Computed values

r2SCAN predicts that hexagonal lanthanum scandium oxide (space group P-6m2) (constrained to the LaLuO3 lattice) has a calculated smallest direct gap of 2.331 eV. Experiment gives unstrained LaScO3 (Pnma) a band gap of 6.0 eV (onset of optical conductivity).
r2SCAN+rVV10 predicts that orthorhombic GePdSe (space group Pmn21) has a volume of 19 Å³ per atom.
WC gives tetragonal ordered Zn0.5Hg0.5S (space group P-4m2) a volume of 23 Å³ per atom.
the Hubbard-I limit (on PBEsol, with multiplets scaled to measurement) predicts that EuSe2 (space group Fddd) has a f ion's valence in the Hubbard-I limit of 2.